| Compound | Space group | Theory | Result | lab value |
|---|---|---|---|---|
| ScFe$_2$MoN | P4/mmm | PBEsol+DMFT | Sommerfeld parameter γ 52.40 mJ/(mol K²) | - |
| SnSrO | C2/m | PET-MAD, harmonic, at constant volume, on a structure that the potential relaxed and DFT didn't | constant-volume heat capacity C$_V$ at 298 K (MLIP, harmonic approximation) 68.7 J/(mol K) | - |
| Ir$_4$Ca$_3$Ge$_4$ | I$\bar{4}$3m | r2SCAN meta-GGA | superconducting gap parameter Δ 0.79 meV; relative spread of the superconducting gap 21 %; superconducting London penetration depth 120 nm; coherence length 31 nm; Sommerfeld constant γ including the electron-phonon factor (1 + λ) 35 mJ/(K² mol of formula units); spin-summed Fermi-level DOS 0.75 per eV per atom | Sommerfeld coefficient 25 mJ/(mol K²) (roughly, at low temperatures, from the heat capacity, on a polycrystal) |
| TiAsSe | C2/m | PBEsol+DMFT | Sommerfeld parameter γ 1.137 mJ/(mol K²) | - |